First-principles data

crystal; space group; system; functional; remark; mean atomic volume [Å³/atom]; observed
SrFe(TeO3)2; C2/c, #15; -; r2SCAN+U; -; 18.3; -
C8H8N2Na2O14U; P-1, #2; -; r2SCAN+U; -; 10.4; volume 10.46 Å³/atom (100 K, diffraction)
GaMg2Ge; R3m, #160; -; r²SCAN; -; 21.3; -
chalcopyrite MgSiP2; I-42d, #122; uniaxially strained by -1% along [110]; r²SCAN; -; 20.8; unstrained MgSiP2 (I-42d): volume 20.65 Å³/atom (diffraction)
zinc-blende MgSe; -; -; TM; -; 25.9; -
Ni3Rh4Ge; I4/mmm, #139; -; r²SCAN; -; 12.8; -
Al2SbBi; I-42d, #122; -; GGA-PBEsol; -; 30.5; -
Mg3ZnO4; Pm, #6; -; GGA-PBEsol; -; 11.9; -
ScIr2Al; P4/mmm; -; r²SCAN; -; 15.0; -
K2NdPmTe4; P2/m, #10; -; r2SCAN+rVV10; -; 36.7; -
Ca2PdIrIn; Pmmm; -; PET-OMat-S (machine-learned potential); -; 23.0; -
La3Pt7B2; R-3m; -; r²SCAN; -; 17.4; -
BaMg2Bi2; Fddd; -; r2SCAN+rVV10; -; 34.7; BaMg2Bi2 (P-3m1): volume 33.63 Å³/atom (diffraction)
Hf3ZrNb8; R3m, #160; -; r²SCAN; -; 19.9; -
Ba2GaSn2; Cmc2_1, #36; -; r²SCAN; -; 37.2; -
Li2InBS4; Aem2, #39; -; GGA-PBEsol; -; 18.6; -
Pt3Ni4; R-3m, #166; -; GGA-PBEsol; -; 12.7; -
VMnPd3; C2/c, #15; -; r²SCAN; -; 14.7; -
Pb2HfZrO6; P1; at 6 GPa; r²SCAN; -; 13.8; -
ZnRuPt3; P2/m, #10; superlattice with 1/1 periodicity; r²SCAN; -; 14.7; -
Nb; Fd-3m; -; ADP (force field); -; 18.7; Nb (Im-3m): volume 18.07 Å³/atom (diffraction)
PbCdSe2; Amm2, #38; -; r2SCAN+rVV10; -; 26.4; -
YbMn2Pb2; I4/mmm; -; MACE-MPA-0 (machine-learned potential); not the ground state; 24.3; -
KAgHgBr6; P1, #1; -; r2SCAN+rVV10; -; 31.0; -